DFT results

* triclinic Au2RuMoO6 (gold ruthenium molybdenum oxide) (space group P-1): r2SCAN+U volume 13 Å³ per atom
* pyrochlore calcium pyrotantalate: r2SCAN meta-GGA volume 13 Å³ per atom [expt.: volume 12.67 Å³/atom (diffraction)]
* B2 neptunium monotelluride: r2SCAN+rVV10 mean Bader basin volume (Np) 24.3 Å³, mean Bader basin volume (Te) 31.7 Å³
* triclinic EuFKO4S (space group P-1): r2SCAN meta-GGA mean Bader basin volume (K) 19.0 Å³, mean Bader basin volume (Eu) 18.9 Å³, mean Bader basin volume (S) 3.6 Å³, mean Bader basin volume (O) 16.2 Å³, mean Bader basin volume (F) 14.6 Å³
* Tl3Ce2NpS6 (space group C2/m): r2SCAN+rVV10 calculated band gap 0.8 eV
* P63mc AlN(0001)A on P63/mmc MoS2(0001): r2SCAN+rVV10 with HSE06 band edges valence offset (film less substrate) -0.55 eV, conduction offset (film less substrate) 3.65 eV
* tetragonal K2BaUF8 (potassium barium uranium fluoride) (space group I-4m2): r2SCAN+U electron density of states mass 32 m_e, effective density of conduction states at 300 K 4.5e+21 per cm³, distance to the next conduction band of its spin 0.00 eV, distance to the conduction bottom of the other spin 1.08 eV, hole density of states mass 29 m_e, effective density of valence states at 300 K 3.9e+21 per cm³
* CsTaB2O6 (space group Pmn21), Be on B's site, in the growth that favours it most: r2SCAN with HSE06 band edges (remark: further charges may be stable) formation energy with Fermi level in mid gap 0.82 eV
* film of SrMg2Bi2(10-11) (P-3m1) on B(10-11) (R-3m): r2SCAN+rVV10 with HSE06 band edges conduction offset (film less substrate) -1.48 eV
* hexagonal Ba3NdRu2O9 (barium neodymium ruthenium oxide) (space group P63/m): HSE06 hybrid DFT (remark: 4f levels left out) calculated least direct gap 1.61 eV
* rhombohedral ZnPtF6 (zinc platinum fluoride) (space group R-3), V_F defect: HSE06 hybrid DFT transition level above valence band (+1/0) 1.07 eV, transition level below conduction band (+1/0) 3.29 eV, transition level above valence band (0/-1) 3.45 eV, transition level below conduction band (0/-1) 0.91 eV
* K2Li2ThS4 (space group C2/m): r2SCAN meta-GGA hole mass (at 6° from a) 1.6 m_e, hole mass (along b) 3.5 m_e, hole mass (at 6° from the normal to the ab plane) 7.4 m_e
* tetragonal ScRh2PdB (scandium rhodium palladium boride) (space group P4/mmm): r2SCAN meta-GGA elastic constant (C11) 370 GPa, elastic constant (C12) 131 GPa, elastic constant (C13) 107 GPa, elastic constant (C33) 370 GPa, elastic constant (C44) 58.5 GPa, elastic constant (C66) 95.4 GPa
* IrOs2Te6 (space group Pbca): r2SCAN, harmonic top of the phonon spectrum by r2SCAN 206 cm⁻¹, lowest phonon among the waves that double the cell (negative if imaginary) by r2SCAN 23 cm⁻¹, ratio of the lowest phonon gap's upper edge to its lower (1 if there is no gap) by r2SCAN 1, root-mean-square displacement of Te along one axis at 0 K by r2SCAN 0.0314 Å, mean frequency of Te's vibrations by r2SCAN 152 cm⁻¹, mean force constant of Te by r2SCAN 188 N/m
* La2Ir4SnGe3 (space group P-4m2), 119Sn Mössbauer spectrum: r2SCAN meta-GGA isomer shift against CaSnO3 or SnO2 (Sn) 1.57 mm/s, quadrupole splitting (Sn) 0.93 mm/s, field gradient Vzz (Sn) -11.3 ×10²¹ V/m², field gradient's asymmetry (Sn) 0.00
* tetragonal Cs4LiPu3O12 (cesium lithium plutonium oxide) (space group I4/m): r2SCAN+U nearest neighbours (Pu–O) 1.84 Å, nearest neighbours (Li–O) 2.50 Å, nearest neighbours (Cs–O) 3.11 Å
* trigonal potassium lutetium double molybdate (space group P-3m1): r2SCAN meta-GGA r2SCAN gap without the coupling 4.49 eV
* triclinic copper(II) tungstate: PBE+U elastic constant C33 154 GPa, elastic constant C44 66.0 GPa, elastic constant C66 62.7 GPa
* MgPd on a 4H-SiC(0001) substrate: r2SCAN meta-GGA interface energy 1.83 J/m²
* monoclinic Ag7AuIn2Sb (silver gold indium antimonide) (space group Cm): WC density of states within about 0.4 eV of the Fermi level 0.303 states/eV per atom
* cubic intermetallic Tb4FeGa12 (space group Im-3m): r2SCAN meta-GGA reflectance (450 nm) 64 %, reflectance (550 nm) 62 %, reflectance (633 nm) 61 %, reflectance (650 nm) 61 %
* orthorhombic indium niobate (space group Pnc2): r2SCAN meta-GGA (remark: signs depend on the cell's orientation) piezoelectric strain coefficient (d15) 6.7 pC/N, piezoelectric strain coefficient (d24) 34.2 pC/N, piezoelectric strain coefficient (d31) 0.0 pC/N, piezoelectric strain coefficient (d32) -0.8 pC/N, piezoelectric strain coefficient (d33) 5.9 pC/N
* AlAs(110) (F-43m) deposited on ZnSiAs2(110) (I-42d), lattice match 2: r2SCAN+rVV10 work of separation 1.84 J/m², shortest distance across 2.38 Å, interface dipole -0.14 eV
* tetragonal Y3RuSb4 (yttrium ruthenium antimonide) (space group P4/nmm), nonmagnetic calculation: r2SCAN+rVV10 volume 26 Å³ per atom
* BaSrZnWO6 (space group F-43m): r2SCAN meta-GGA field gradient Vzz (Ba) 0.00 ×10²¹ V/m², field gradient Vzz (Sr) 0.00 ×10²¹ V/m², field gradient Vzz (Zn) 0.00 ×10²¹ V/m², field gradient Vzz (W) 0.00 ×10²¹ V/m², field gradient Vzz (O) 2.56 ×10²¹ V/m², field gradient's asymmetry (O) 0.34
* tetragonal intermetallic TaPd9In2 (space group P4/mmm), V_Ta[0] defect, Ta-rich limit: r2SCAN meta-GGA defect formation energy 3.7 eV
* amorphous Al2O3–SiO2–MgO–SrO (25.8 mol% Al2O3, 32.7 mol% SiO2, 23.9 mol% MgO, 17.6 mol% SrO): r2SCAN+rVV10 (remark: a learned potential made the glass) Cahill-Pohl minimum thermal conductivity at 300 K 1.1 W/(m K), Cahill-Pohl minimum thermal conductivity at high temperature 1.3 W/(m K), longitudinal speed of sound 6.12 km/s, transverse speed of sound 3.37 km/s
* chalcopyrite cadmium silicon arsenide, Cd_As defect: DD-RSH-CAM transition level above valence band (+1/0) 1.03 eV, transition level below conduction band (+1/0) 0.48 eV, transition level above valence band (0/-1) 1.19 eV, transition level below conduction band (0/-1) 0.32 eV
* rhombohedral TiV3Se8 (titanium vanadium selenide) (space group R-3m): r2SCAN+rVV10 log moment slope with log volume 0.39, hydrostatic bulk modulus 32.3 GPa
* rhombohedral As2Ba4Cl (space group R-3m): r2SCAN+rVV10 cohesive energy 3.95 eV/atom, density 4.04 g/cm³
* monoclinic K4ThO4 (potassium thorium oxide) (space group C2/m): HSE06 hybrid DFT calculated least direct gap 2.74 eV, calculated band gap with spin-orbit coupling 2.47 eV
* rhombohedral ScSe3Si (space group R-3), T = 600 K: r2SCAN+rVV10 median speed (heat carriers along the best direction) 2.2 km/s, median lifetime (heat carriers along the best direction) 10 ps